Computed values

1. Ga<sub>3</sub>InTi<sub>5</sub> (P6<sub>3</sub>/mcm): r²SCAN (remark: metallic, and in good metals electrons carry most of the heat) bulk over shear modulus 2.09, longitudinal sound speed 5.57 km/s, transverse sound speed 3.01 km/s, mean sound speed 3.36 km/s, Debye temperature 393 K, minimum lattice thermal conductivity 0.99 W/(m K)
2. graphite (C) (P63/mmc), +0.75% uniaxial strain along [1-100]: LDA computed band gap 0.00 eV; vs measured: unstrained C (graphite, P63/mmc): band gap 0.0 eV (0 K)
3. L12 Fe3Ga (Pm-3m), dilute Cr solute: r²SCAN (remark: it replaces Fe) heat of solution at saturation 0.93 eV, change of volume 3.6 Å³ per solute atom, solute moment 2.2 μB
4. B<sub>2</sub>GaMn<sub>2</sub> (R-3m): BEEF-vdW largest atomic moment 2.01 μB, magnetisation 0.00 T, size of the spin polarisation at Fermi level 0.00 %, lead of parallel spins over the best other order -36 meV per magnetic atom
5. Ta<sub>5</sub>W<sub>3</sub>(113) slab (P4/mmm): r2SCAN+rVV10 work function 4.08 eV
6. rhombohedral LaCuO<sub>2</sub> (11-20) on rhombohedral LiTaO<sub>3</sub> (11-20): r2SCAN+rVV10 with HSE06 band edges valence offset (film less substrate) 2.10 eV, conduction offset (film less substrate) 0.67 eV
7. Be<sub>2</sub>H<sub>8</sub>MnPu (P-31m): r²SCAN field gradient Vzz (Mn) 2.91 ×10²¹ V/m², field gradient's asymmetry (Mn) 0.46, quadrupole coupling size (Mn) 23.2 MHz, highest NQR line (Mn) 6.70 MHz, field gradient Vzz (Be) 0.60 ×10²¹ V/m², field gradient's asymmetry (Be) 0.03
8. Ag<sub>4</sub>Al<sub>7</sub> (Cm): r²SCAN plasma frequency 7.18 eV, rms Fermi velocity 10.4 ×10⁵ m/s, resistivity times mean free path 10.4 ×10⁻¹⁶ Ω m², lowest plasma frequency 6.49 eV, highest plasma frequency 7.90 eV, resistivity times mean free path along best axis 8.82 ×10⁻¹⁶ Ω m²
9. Cs<sub>3</sub>Mg<sub>2</sub>Pb<sub>2</sub>Rb (Pm): r2SCAN shifted to the HSE06 gap + spin-orbit coupling computed onset above band gap 0.38 eV, onset of direct absorption at 10 per μm 1.17 eV, direct absorption at 589 nm 53 per μm, efficiency of an ideal solar cell 0.5 μm thick by direct absorption 1.1 %
10. CuMnP2S6 (C2): r2SCAN+rVV10 (remark: may be too low, without LO-TO splitting) highest phonon frequency 604 cm-1
11. Mg<sub>2</sub>Pd<sub>8</sub>Sb (C2/m): r²SCAN field gradient Vzz (Mg) -0.37 ×10²¹ V/m², field gradient's asymmetry (Mg) 0.61, quadrupole coupling size (Mg) 1.78 MHz, highest NQR line (Mg) 0.503 MHz, field gradient Vzz (Sb) -8.90 ×10²¹ V/m², field gradient's asymmetry (Sb) 0.30
12. dolomite calcium magnesium carbonate (R-3): r²SCAN highest polar longitudinal frequency 1585 cm-1
13. Ac<sub>3</sub>AlO<sub>6</sub>(110) slab (Cmc2<sub>1</sub>): r²SCAN surface ionization energy 4.38 eV
14. Ta2Ge (I4/mcm), (110) surface, ending in 2 Ta over Ta: r²SCAN work function 4.48 eV
15. alpha-quartz silica (P3<sub>2</sub>21), C-for-Si substitution complexed with a vacancy on the O sublattice: r²SCAN (remark: C_Si–v_O(+2) may not be converged) metastable transition level above valence band (+2/+1) 3.31 eV
16. BCoW (Pnma): PBEsol volume 10.0 Å³/atom; vs measured: volume 10.20 Å³/atom (diffraction)